Calculated properties

At the r2SCAN level, Zr3Au5 in P4/mmm shows an E_above_hull of 37 meV/atom, a cohesive energy of 4.88 eV atom⁻¹, a density of states at the Fermi level of 0.47 per eV per atom, a band value of the electronic specific heat coefficient of 8.88 mJ/(mol K²), a D_calc of 13.68 g cm⁻³ and a formation energy with SOC of -0.640 eV atom⁻¹. At the r2SCAN+rVV10 level, TlSbTeSe in R3m, no. 160 shows an isochoric heat capacity CV at T = 50 K of 65.6 J/(mol K), an isochoric heat capacity CV at T = 100 K of 88.4 J/(mol K), an isochoric heat capacity CV at T = 200 K of 96.8 J/(mol K), an isochoric heat capacity CV at T = 298 K of 98.4 J/(mol K), an isochoric heat capacity CV at T = 600 K of 99.6 J/(mol K) and an isochoric heat capacity CV at T = 1000 K of 99.6 J/(mol K). According to PET-OMAD-S (machine-learned potential), GeO2 in Ama2 has a lowest q = 0 optical phonon frequency ν_opt (minus sign if imaginary) of 27.13 cm-1, an average linear thermal expansion coefficient at 300 K of 3.281 ppm/°C, a Grüneisen parameter at 300 K of 0.151, a molar heat capacity at constant pressure and 300 K of 53.58 J/(mol K) and an entropy S at T = 298.15 K of 62.04 J/(mol K). Experiment gives GeO2 (amorphous) a linear thermal expansion coefficient of 7.7 10⁻⁶/K (mean coefficient). Experiment gives GeO2 (phase not stated) a heat capacity of 52.1 J/(mol K) (298 K) and a standard entropy of 39.7 J/(mol K) (298 K). Experiment gives GeO2 (rutile, P42/mnm) a Grüneisen parameter of 1.166 (293 K, thermal, from Hill average bulk modulus, ultrasonic pulse). According to PBEsol+DMFT, V2AlC MAX phase has an electronic heat capacity coefficient of 7.200 mJ/(mol K²). In experiments on V2AlC (P63/mmc), the Sommerfeld coefficient is 9.08 mJ/(mol K²) (MAX phase, low-temperature heat capacity). According to r2SCAN, YScS in Pmmn has an E_above_hull of 106 meV/atom, a cohesive energy of 5.10 eV atom⁻¹, a density of states at the Fermi level of 0.62 per eV per atom, a band value of the electronic specific heat coefficient of 4.35 mJ/(mol K²) and a D_calc of 3.92 g cm⁻³. At the a learned potential, harmonic, on a structure that the potential relaxed and DFT didn't level, CoSnNb2O8 in C2, no. 5 shows an upper-to-lower edge frequency ratio of the lowest phonon band gap (machine-learning potential, 1 if no gap) of 1, a zero-point energy from a machine-learned potential of 70.3 meV/atom and a harmonic lattice entropy at 298 K from ML force field phonons of 217 J/(mol K). According to r2SCAN, Cu7Ag in P-1, no. 2 has an E_above_hull of 61 meV/atom, a cohesive energy of 3.71 eV atom⁻¹, a density of states at the Fermi level of 0.28 per eV per atom, a band value of the electronic specific heat coefficient of 5.28 mJ/(mol K²) and a D_calc of 9.40 g cm⁻³. At the r2SCAN level, Co13Ir2 in P-1, no. 2 shows a cohesive energy of 5.03 eV atom⁻¹, a density of states at the Fermi level of 0.71 per eV per atom, a band value of the electronic specific heat coefficient of 24.9 mJ/(mol K²), a D_calc of 11.1 g cm⁻³ and a formation energy with SOC of 0.019 eV atom⁻¹. At the r2SCAN level, Cu2Sb with Ga on 3 of 8 Sb sites (remark: it fails the test of stability) shows an excess volume relative to the pure elements of -9.21 %, an energy of formation ΔEf of 0.0323 eV/atom and an energy with respect to the most stable combination of other phases of 0.0915 eV/atom. According to r2SCAN, PdAuIn4 in P4/mmm, no. 123 has an E_above_hull of 3 meV/atom, a cohesive energy of 3.26 eV atom⁻¹, a density of states at the Fermi level of 0.30 per eV per atom, a band value of the electronic specific heat coefficient of 4.32 mJ/(mol K²), a D_calc of 9.32 g cm⁻³ and a formation energy with SOC of -0.411 eV atom⁻¹. According to r2SCAN, CsPtUO6 in Imma, no. 74 has an E_above_hull of 46 meV/atom, a cohesive energy of 5.23 eV atom⁻¹, a density of states at the Fermi level of 0.37 per eV per atom, a band value of the electronic specific heat coefficient of 7.74 mJ/(mol K²), a D_calc of 7.28 g cm⁻³ and a formation energy with SOC of -2.074 eV atom⁻¹. According to r2SCAN+rVV10, Nb2S9 in P-1, no. 2 has a vibrational contribution to the entropy at 50 K of 31 J/(mol K), a vibrational contribution to the entropy at 100 K of 87 J/(mol K), a vibrational contribution to the entropy at 200 K of 198 J/(mol K), a vibrational contribution to the entropy at 298 K of 286 J/(mol K), a vibrational contribution to the entropy at 600 K of 463 J/(mol K) and a vibrational contribution to the entropy at 1000 K of 600 J/(mol K). According to r2SCAN+rVV10, Cs2BaThS4 in P2/m, no. 10 has a vibrational contribution to the entropy at 50 K of 59.2 J/(mol K), a vibrational contribution to the entropy at 100 K of 137.6 J/(mol K), a vibrational contribution to the entropy at 200 K of 252.0 J/(mol K), a vibrational contribution to the entropy at 298 K of 326.4 J/(mol K), a vibrational contribution to the entropy at 600 K of 462.4 J/(mol K) and a vibrational contribution to the entropy at 1000 K of 564.0 J/(mol K). At the PBEsol level, pyrite-type MgO2 shows a lowest q = 0 optical phonon frequency ν_opt (minus sign if imaginary) of 216.3 cm-1, an average linear thermal expansion coefficient at 300 K of 8.713 ppm/°C, a Grüneisen parameter at 300 K of 1.122, a molar heat capacity at constant pressure and 300 K of 54.66 J/(mol K) and an entropy S at T = 298.15 K of 43.20 J/(mol K). According to r2SCAN, BaSn5 in Immm, no. 71 has an E_above_hull of 61 meV/atom, a cohesive energy of 3.34 eV atom⁻¹, a density of states at the Fermi level of 0.41 per eV per atom, a band value of the electronic specific heat coefficient of 5.76 mJ/(mol K²), a D_calc of 6.53 g cm⁻³ and a formation energy with SOC of -0.288 eV atom⁻¹. In experiments on BaSn5 (P6/mmm), the Sommerfeld coefficient is 10.8 mJ/(mol K²) (roughly, down to 0.4 K, by relaxation calorimetry, on a single crystal). At the r2SCAN+rVV10, quasi-harmonic to first order, at constant pressure, with the electrons' part, if any level, Cs2AgNbTe4 in P-1 shows a r2SCAN isobaric heat capacity at 300 K of 200.0 J/(mol K). At the r2SCAN+rVV10 level, Hf0.69Ta0.31O2.155 glass (remark: a learned potential made the glass) shows a vibrational entropy at 300 K of 2.42 k_B per atom and a zero-point vibrational energy (ZPVE) of 69.4 meV/atom. According to PBEsol+DMFT, V3B4 in Immm, no. 71 has an electronic heat capacity coefficient of 7.861 mJ/(mol K²). At the r2SCAN level, Zr2Ti5Co2Zn in P4/mbm, no. 127 shows an E_above_hull of 50 meV/atom, a cohesive energy of 4.75 eV atom⁻¹, a density of states at the Fermi level of 1.06 per eV per atom, a band value of the electronic specific heat coefficient of 25.0 mJ/(mol K²) and a D_calc of 6.03 g cm⁻³. At the r2SCAN level, Y2ZnIn in Fm-3m shows an E_above_hull of 38 meV/atom, a cohesive energy of 3.53 eV atom⁻¹, a density of states at the Fermi level of 0.68 per eV per atom, a band value of the electronic specific heat coefficient of 6.44 mJ/(mol K²) and a D_calc of 6.01 g cm⁻³. According to r2SCAN, Zr4RhCu in P4/mmm, no. 123 has an E_above_hull of 25 meV/atom, a cohesive energy of 5.70 eV atom⁻¹, a density of states at the Fermi level of 0.61 per eV per atom, a band value of the electronic specific heat coefficient of 8.58 mJ/(mol K²) and a D_calc of 7.58 g cm⁻³. At the PBEsol+DMFT level, ZrMnCoGe in F-43m, no. 216 shows an electronic heat capacity coefficient of 0.680 mJ/(mol K²). According to r2SCAN, Mg3Pt2Ga3 in Cmcm, no. 63 has an E_above_hull of 59 meV/atom, a cohesive energy of 3.74 eV atom⁻¹, a density of states at the Fermi level of 0.35 per eV per atom, a band value of the electronic specific heat coefficient of 6.56 mJ/(mol K²), a D_calc of 7.82 g cm⁻³ and a formation energy with SOC of -0.598 eV atom⁻¹. According to r2SCAN+rVV10, Si0.79Ca0.21O1.79 glass (remark: a learned potential made the glass) has a vibrational entropy at 300 K of 1.85 k_B per atom and a zero-point vibrational energy (ZPVE) of 97.1 meV/atom. According to r2SCAN, h-ZrRuP has a 300 K volume of 15.36 Å³/atom, a density at 300 K of 8.04 g cm⁻³, a bulk modulus without zero-point or thermal effects of 221 GPa, an inverse compressibility at 0 K of 218 GPa, an inverse compressibility at 300 K of 214 GPa and an isobaric heat capacity at 300 K of 70.2 J/(mol K). At the r2SCAN, harmonic, at constant volume level, Bi12HfO20 in I23, no. 197 shows a r2SCAN harmonic phonon heat capacity at 298 K of 696 J/(mol K). According to ab initio molecular dynamics (r2SCAN, at a learned potential's melting point), Th3Pd2Ge4 in C2/m has a melting enthalpy ΔHm from first-principles molecular dynamics of 268.2 kJ/mol, a volume change on melting of 5.8 %, a volume of the solid at the calculated melting point from ab initio molecular dynamics of 23.50 Å³/atom, an AIMD liquid density at the calculated melting point of 8.90 g cm⁻³, an atom-averaged self-diffusivity of the melt at the predicted melting point from first-principles molecular dynamics of 1.6 10⁻⁵ cm²/s and an AIMD density of states at the Fermi level of the liquid at the calculated melting point of 0.61 per eV and atom. At the r2SCAN level, LaYS2 in P4/mmm, no. 123 shows an E_above_hull of 57 meV/atom, a cohesive energy of 5.79 eV atom⁻¹, a density of states at the Fermi level of 0.54 per eV per atom, a band value of the electronic specific heat coefficient of 5.12 mJ/(mol K²) and a D_calc of 5.17 g cm⁻³. At the r2SCAN+rVV10 level, orthorhombic GeS in Pnma shows a 300 K volume of 21.30 Å³/atom, a density at 300 K of 4.08 g cm⁻³, a bulk modulus without zero-point or thermal effects of 26 GPa, an inverse compressibility at 0 K of 26 GPa, an inverse compressibility at 300 K of 24 GPa and an isobaric heat capacity at 300 K of 46.4 J/(mol K). Measurements on it find a volume of 20.54 Å³/atom (diffraction), a density of 4.24 g/cm³ (orthorhombic), a bulk modulus of 40.7 GPa (alpha-SnS type) and a heat capacity of 11.424 cal/(mol K) (298 K). According to r2SCAN, ScNiZn2 in Cmcm, no. 63 has an E_above_hull of 10 meV/atom, a cohesive energy of 3.31 eV atom⁻¹, a density of states at the Fermi level of 0.53 per eV per atom, a band value of the electronic specific heat coefficient of 5.00 mJ/(mol K²) and a D_calc of 6.46 g cm⁻³. According to r2SCAN, SrRh4Sb12 in Im-3 has an E_above_hull of 38 meV/atom, a cohesive energy of 3.68 eV atom⁻¹, a density of states at the Fermi level of 0.49 per eV per atom, a band value of the electronic specific heat coefficient of 19.7 mJ/(mol K²), a D_calc of 7.84 g cm⁻³ and a formation energy with SOC of -0.496 eV atom⁻¹. According to r2SCAN+rVV10, ZnIr2Te4 in Fd-3m has a vibrational contribution to the entropy at 50 K of 27.3 J/(mol K), a vibrational contribution to the entropy at 100 K of 90.3 J/(mol K), a vibrational contribution to the entropy at 200 K of 189.7 J/(mol K), a vibrational contribution to the entropy at 298 K of 254.8 J/(mol K), a vibrational contribution to the entropy at 600 K of 373.8 J/(mol K) and a vibrational contribution to the entropy at 1000 K of 462.7 J/(mol K).